Computed values

Compound	Space group	Functional	Phonon entropy at 50 K [J/(mol K)]	Phonon entropy at 100 K [J/(mol K)]	Phonon entropy at 200 K [J/(mol K)]	Phonon entropy at 298 K [J/(mol K)]	Phonon entropy at 600 K [J/(mol K)]	Phonon entropy at 1000 K [J/(mol K)]	experimental value
GdTa3O9	C2/m	r2SCAN meta-GGA	18	65	166	254	446	603	-
PdPtF6	R-3, rhombohedral	r2SCAN meta-GGA	19.2	58.4	135.2	195.2	320.8	419.2	-
C7H7MnN7O	Cc	r2SCAN+rVV10	34	99	212	304	529	748	-
MgZrTeO6	P-31c, trigonal	r2SCAN meta-GGA	9.9	36.0	99.9	157.5	289.8	398.7	-
Ba2GdCl7	P21/c	r2SCAN+rVV10	57	153	296	389	559	686	-
lanthanum oxyiodide (LaOI)	P4/nmm, tetragonal	r2SCAN+rVV10	15.9	40.8	78.3	104.1	153.6	191.1	-
calcium metaniobate (CaNb2O6)	C2/m, monoclinic	r2SCAN meta-GGA	9.9	41.4	113.4	174.6	306.9	415.8	CaNb2O6 (Pbcn): standard entropy = 167.3 J/(mol K) (298.15 K, low-temperature heat capacity)
thallium tetrafluoroaluminate (TlAlF4)	C2/c, monoclinic	r2SCAN meta-GGA	27.6	61.2	118.8	163.8	256.8	330.6	-
TiAl3	I4/mmm	r2SCAN meta-GGA	1.6	14.4	53.2	85.2	149.6	199.6	TiAl3 (γ, I4/mmm): standard entropy = 94.6 J/(mol K) (298 K)
LaAuO3	P21/m	r2SCAN meta-GGA	12.5	36.5	82.0	119.0	196.0	257.5	-
potassium heptafluoroprotactinate(V) (K2PaF7)	C2/c, monoclinic	r2SCAN meta-GGA	32	95	207	291	454	579	-
LaMo3(BO3)4	R32, rhombohedral	r2SCAN+U	22	80	210	322	582	812	-
AgGaSeS	Cc	r2SCAN meta-GGA	27.6	62.0	114.8	150.8	218.0	268.4	-
Pr2Ta2O7Cl2	C2/m	r2SCAN meta-GGA	20	75	195	291	491	651	-
Ca3Cu2O4Cl2	I4/mmm, tetragonal	r2SCAN meta-GGA	14	69	185	273	449	585	-
rubidium tetraphenylborate (C24H20BRb)	I-42m, tetragonal	r2SCAN+rVV10	60	147	290	419	791	1196	-
gallium selenide (GaSe)	P-6m2, hexagonal	r2SCAN+rVV10	8.8	25.2	52.0	70.0	103.8	129.0	standard entropy = 71.7 J/(mol K) (298 K, low-temperature calorimetry)
FeScTeO6	P42nm, tetragonal	r2SCAN+U	5.4	27.9	89.1	147.6	279.0	387.9	-
Y2ScN3	P-3m1, trigonal	r2SCAN meta-GGA	4.2	23.4	73.8	118.2	211.2	285.0	-
ZnS2O6·6H2O	P-1, triclinic	r2SCAN+rVV10	54	135	289	418	716	977	-
ZnIn2GeN4	I-42m, tetragonal	r2SCAN meta-GGA	11.2	43.2	106.4	159.2	277.6	374.4	-
SrMg2P2	P-3m1, trigonal	r2SCAN meta-GGA	8.5	35.5	92.5	135.0	217.5	280.0	-
hafnium oxide (HfO2)	Pbca, orthorhombic	r2SCAN meta-GGA	3.3	13.2	36.0	56.4	100.8	137.1	HfO2 (phase not stated): standard entropy = 59.44 J/(mol K) (298 K)
tetragonal rubidium hexabromotellurate (Rb2TeBr6)	-	r2SCAN+rVV10	122.4	241.2	383.4	470.7	625.5	740.7	-